Compound & Space group & Case & experiment & Theory & Remark & Result \\
\hline
TiNiCuIn & F-43m & (111) surface, ending in Cu over Ti & - & r²SCAN & - & E_vac − EF 4.5 eV \\
Cu2Ir2Ca3Si4 & No. 71 & - & - & r²SCAN & - & number of 5d electrons per iridium atom in filled states 8.2; occupied Ir 5d band centre relative to EF -3.63 eV; number of 3d electrons per copper atom in filled states 9.8; occupied Cu 3d band centre relative to EF -3.48 eV; number of 3p electrons per silicon atom in filled states 3.4; occupied Si 3p band centre relative to EF -3.26 eV \\
LiO2I & No. 138 & - & - & PBEsol+D3 & - & elastic stiffness constant C33 79.84 GPa; elastic stiffness constant C44 19.41 GPa; ν (Hill average) 0.303 \\
Ga5N2P3 & Imm2 & - & - & r²SCAN & without LO-TO splitting & top zone-centre optical mode 582 cm⁻¹ \\
InZnAg2Sc4 & No. 166 & - & - & r²SCAN & - & Re εr at 633 nm wavelength 1.7; imaginary part of the dielectric constant at a wavelength of 633 nm 12 \\
WB (001) [I41/amd]/Sb2Te3 (0001) [R-3m] & - & - & - & r2SCAN+rVV10 & this method failed a lab check: work of separation & ideal work of separation (W_sep) 0.90 J m-2 \\
Na2CeCO7P & No. 11 & - & - & r2SCAN+U & - & magnetization 0.068 T \\
MoWY2Ge2C & No. 8 & uniaxial strain ε = -3% along [001] & - & r²SCAN & - & average volume per atom 18 Å^3/atom \\
Ag3SbCl2F6 & C2/m & - & - & r²SCAN & - & electron band mass 0.53 mₑ \\
Pt5Rh5Nb2 & No. 12 & - & - & r²SCAN & - & shortest Nb–Rh bond length 2.67 Å; shortest Rh–Pt bond length 2.69 Å; nearest-neighbour spacing d(Pt–Pt) 2.72 Å; nearest-neighbour spacing d(Rh–Rh) 2.73 Å \\
Bi2MnHo6 & No. 189 & - & - & r²SCAN & - & elongation of the equilibrium crystal habit 1.24; flatness of the crystal's equilibrium form 1; percentage area of the main crystallographic form in the equilibrium habit 44 %; weighted surface energy γ̄ (Wulff shape) 1.00 J m-2; particle sphericity from the Wulff construction 0.95; relative area of the {0001} form in the equilibrium morphology 7 % \\
Fe14GaAl & Cmmm & - & - & r²SCAN & - & number of 3d electrons per iron atom in filled states 6.8; occupied Fe 3d band centre relative to EF -2.43 eV; number of 4s electrons per gallium atom in filled states 1.2; occupied Ga 4s band centre relative to EF -7.70 eV; number of 4p electrons per gallium atom in filled states 2.8; occupied Ga 4p band centre relative to EF -4.01 eV \\
ZnCu2SiS4 & No. 31 & - & volume 18.26 Å³/atom (296 K, diffraction) & AM05 & - & average volume per atom 18 Å^3/atom \\
Sc3PTe2 & No. 12 & - & - & r²SCAN & - & bare plasma frequency ωpl 2.93 eV; RMS Fermi velocity 3.62 ×10⁵ m/s; electrical resistivity times electron MFP 21.6 ×10⁻¹⁶ Ω m²; minimum plasma energy ħω_p 2.07 eV; maximum plasma frequency 3.35 eV; ρλ product along the best axis 16.7 ×10⁻¹⁶ Ω m² \\
AuY2O4 & No. 139 & - & - & r²SCAN & - & luminous transmittance T_lum for a 10 nm thin film 97 %; hyperbolic bandwidth 1.74 eV; average interband ε₂ between 800 and 2500 nm 0.00 \\
GaTi3N & No. 127 & - & - & r²SCAN & - & calculated density 5.52 g/cc \\
CsHIF7 & P-1 & - & - & r²SCAN & - & Vzz at the Cs nucleus 3.61 ×10²¹ V/m²; electric field gradient asymmetry η at the cesium nucleus 0.44; size of the Cs NMR quadrupolar coupling CQ 0.299 MHz; highest Cs NQR frequency 0.063 MHz; Vzz at the H nucleus 2.03 ×10²¹ V/m²; electric field gradient asymmetry η at the hydrogen nucleus 0.01 \\
double perovskite IrYbSr2O6 & - & - & - & r²SCAN & - & site-resolved magnetic moment (Yb) 0.85 μB; site-resolved magnetic moment (Ir) 0.89 μB \\
MnSO4 & Cmcm & - & formation enthalpy -254.18 kcal/mol (298 K, calorimetry) & r2SCAN+rVV10 & - & formation energy -1.8 eV atom⁻¹ \\
PbPd5Si & No. 123 & - & - & r²SCAN & - & shear modulus 56 GPa; E-modulus 150 GPa \\
Al2InHf9 & No. 123 & - & - & r²SCAN & - & average volume per atom 21 Å^3/atom \\
(0 0 1)-oriented Cu2AgAu2Pd2 surface & No. 12 & t_film = 17.7 Å & - & r²SCAN & - & average distance from each atom to its closest neighbor 2.634 Å; film thickness (nucleus to nucleus) 16.58 Å; shortest nearest-neighbor distance 2.550 Å \\
wolframite-type InVO4 & P2/c & +2% biaxial strain in the (100) plane, other dimensions held & - & HSE06 & - & calculated electronic band gap 2.9 eV \\
ScAuBaTe3 & No. 62 & - & - & HSE06 & - & calculated minimum direct energy gap 0.87 eV; calculated band gap in the presence of spin-orbit coupling 0.73 eV; calculated SOC-corrected minimum direct gap 0.73 eV \\